Computed values

## (0001)-oriented rhombohedral ZrP₂Se₆ surface [No. 146], 3 Se termination above P, from the bulk band edges
r2SCAN+rVV10 results
surface electron affinity: 4.53 eV

## alpha-PbO2-type manganese(II) fluoride, neutral H interstitial (Hᵢ), 24 atoms per supercell
PBEsol+DMFT results
largest lasting moment of a d shell in the paramagnet: 4.924 μB
largest instantaneous moment of a d shell: 4.931 μB

## triclinic Cu₄O₁₀Se₃ [No. 2]
r2SCAN+U results
energy above hull: 0.0 meV/atom
density: 4.43 g/cm³

## orthorhombic Y₂GeTaN₅ [No. 36], n-type conduction
r2SCAN+SOC results
remark: The undoped crystal's own electrons and holes change the coefficient by 10 μV/K or more up to 10¹⁹ per cm³ at 900 K, and the second set's often at heavier doping and lower temperature too. Those values hang on the gap, and on giving electrons and holes the same relaxation time. r2SCAN usually makes a gap too narrow. HSE06 gives these bands a gap of 1.14 eV
Seebeck coefficient at 600 K (doping 1e+18 per cm³): -497 μV/K
Seebeck coefficient at 600 K (doping 1e+19 per cm³): -310 μV/K
Seebeck coefficient at 600 K (doping 1e+20 per cm³): -138 μV/K

## orthorhombic Al₄AgSr [No. 63]
r2SCAN results
resistivity times mean free path along worst axis: 32.4 ×10⁻¹⁶ Ω m²

## rhombohedral Mg₉LaBa₂ [No. 166]
r2SCAN results
field gradient Vzz (Ba): -4.66 ×10²¹ V/m²
field gradient's asymmetry (Ba): 0.00
quadrupole coupling size (Ba): 26.6 MHz
highest NQR line (Ba): 13.3 MHz
field gradient Vzz (La): 1.96 ×10²¹ V/m²
field gradient's asymmetry (La): 0.00

## tetragonal CuNi₂La₂ [No. 127]
r2SCAN results
unscreened plasma energy of free electrons: 3.54 eV
least unscreened plasma energy over polarisations: 3.48 eV
lowest plasmon: 11.15 eV
plasmonic quality −ε1/ε2 at 633 nm: 0.22
sunlight absorbed by an opaque piece: 38 %
daylight through a 10 nm film: 23 %

## monoclinic Cm₃AsS₅Cl₂ [No. 9]
r2SCAN results
electrons per atom (filled shells, S 3p): 4.6
band centre from the valence band top (filled shells, S 3p): -2.07 eV
electrons per atom (filled shells, Cl 3p): 5.4
band centre from the valence band top (filled shells, Cl 3p): -2.89 eV

## LaCuOS [P4/nmm], interstitial H, in the growth that favours it most
r2SCAN with HSE06 band edges results
formation energy with Fermi level at valence band top (charge +1): 0.61 eV
formation energy with Fermi level at valence band top (charge 0): 2.55 eV
formation energy with Fermi level at valence band top (charge -1): 3.63 eV

## tetragonal ordered Cd₀.₅Hg₀.₅S [No. 122]
PET-OMAD-S (machine-learned potential) results
bulk modulus: 59 GPa

## monoclinic zinc pyroarsenate [No. 12], in the Mn₂As₂O₇ lattice
TASK results
calculated smallest direct gap: 3.811 eV

## Pm-3n Nb3Pt(111) on Fm-3m Mg2Sn(111)
r2SCAN+rVV10 with HSE06 band edges results
remark: this method failed a lab check: a barrier's change between two metals on one substrate
electron barrier: 0.08 eV
hole barrier: -0.03 eV

## 2H-tungsten diselenide, substitutional P impurity at the W site (PW)
HSE06 results
transition level above valence band (0/-1): 0.53 eV
transition level below conduction band (0/-1): 0.99 eV

## clinoenstatite (magnesium metasilicate) [No. 14]
r2SCAN results
elastic constant (C46): -11.5 GPa

## zircon-type hafnium silicate
an optimally tuned hybrid (PBE-based, with a spin-orbit correction) results
calculated excess of the least direct gap over the band gap, by the optimally tuned hybrid: 0.40 eV

## tetragonal PdRb₂FrF₅ [No. 127]
r2SCAN results
electrons per atom (filled shells, Rb 4p): 6.0
band centre from the valence band top (filled shells, Rb 4p): -8.41 eV
electrons per atom (filled shells, Pd 4d): 8.4
band centre from the valence band top (filled shells, Pd 4d): -1.09 eV
electrons per atom (filled shells, F 2p): 5.7
band centre from the valence band top (filled shells, F 2p): -2.72 eV

## cadmoselite (cadmium selenide)
RPBE results
isotropic shear modulus: 14.4 GPa
isotropic Young's modulus: 38.5 GPa
isotropic Poisson's ratio: 0.336
elastic constant C11: 59.4 GPa
elastic constant C12: 31.9 GPa
elastic constant C13: 25.5 GPa
experiment: shear modulus = 15 GPa (polycrystal, 298 K), Young's modulus = 50 GPa, Poisson's ratio = 0.38 (polycrystal, 295 K, from pulse-echo speeds of sound), C11 = 74.1 GPa (hexagonal, single crystal, constant electric field), C12 = 45.2 GPa (hexagonal, single crystal, constant electric field), C13 = 39.26 GPa (single crystal, 300 K)

## trigonal Ti₃Se₂S₄ [No. 156]
r2SCAN+rVV10 results
permittivity at 633 nm (ε1): 3.2
permittivity at 633 nm (ε2): 13

## cubic BeZn₃Se₄ [No. 215], substitutional Nd impurity at the Zn site (NdZn), in the growth limit that most favours this defect
r2SCAN with HSE06 band edges results
remark: further charges may be stable
formation energy with Fermi level at valence band top (charge +1): 0.48 eV
formation energy with Fermi level at valence band top (charge -1): 5.95 eV
formation energy with Fermi level at valence band top (charge -2): 9.49 eV
formation energy with Fermi level at valence band top (charge -3): 12.45 eV

## hexagonal Bi₂SnIn₃Ca₃ [No. 189]
r2SCAN+rVV10 results
remark: elastically unstable
elastic constant (C11): 42.9 GPa
elastic constant (C12): 51.3 GPa
elastic constant (C13): 28.1 GPa
elastic constant (C33): 59.1 GPa
elastic constant (C44): -2.2 GPa

## RbCrVS3 [P21/m]
r2SCAN results
mean Bader basin volume (Rb): 26.4 Å³
mean Bader basin volume (Cr): 11.1 Å³
mean Bader basin volume (V): 10.4 Å³
mean Bader basin volume (S): 26.9 Å³

## monoclinic TaGaOBr₄ [No. 5]
r2SCAN+rVV10 results
mean Bader charge (Ga): 0.71 e
mean Bader charge (Ta): 2.59 e
mean Bader charge (O): -1.18 e
mean Bader charge (Br): -0.53 e

## triclinic O₂AuF₆ [No. 2]
r2SCAN+rVV10 results
other spins edge below the valence band top: 0.03 eV
other spins edge above the conduction band bottom: 0.67 eV

## rhombohedral BiSrBa₃O₆ [No. 148]
r2SCAN results
electrons per atom (filled shells, O 2p): 5.2
band centre from the valence band top (filled shells, O 2p): -2.59 eV

## orthorhombic Pd₁₀LaBa [No. 47]
r2SCAN results
mean Bader basin volume (Ba): 23.6 Å³
mean Bader basin volume (La): 20.9 Å³
mean Bader basin volume (Pd): 18.2 Å³

## orthorhombic PtCs₂Br₃Cl [No. 38]
r2SCAN+SOC results
valence spin splitting: 0.00 meV
conduction spin splitting: 0.00 meV

## monoclinic SnGa₃AlAs₂Se [No. 8]
HSE06 results
volume: 25.0 Å³ per atom

## monoclinic SnGe₅Si [No. 5]
r2SCAN results
density: 5.07 g/cm³
energy above competing phases: 29 meV/atom
cohesive energy: 3.87 eV/atom

## trigonal Ru₂Nb₂TaN₅ [No. 156]
PBEsol results
remark: without LO-TO splitting
highest zone-center phonon: 610 cm⁻¹

## BaCa3Mg8 [R3m]
r2SCAN results
plasma frequency: 3.47 eV
rms Fermi velocity: 4.22 ×10⁵ m/s
resistivity times mean free path: 19.4 ×10⁻¹⁶ Ω m²
lowest plasma frequency: 3.40 eV
highest plasma frequency: 3.51 eV
resistivity times mean free path along best axis: 18.9 ×10⁻¹⁶ Ω m²

## monoclinic Ti₃Pb₂O₈ [No. 12]
mBJ results
calculated smallest direct gap: 2.553 eV

## hexagonal VAt₃ [No. 193]
r2SCAN+rVV10 results
calculated band gap with spin-orbit coupling: 0.00 eV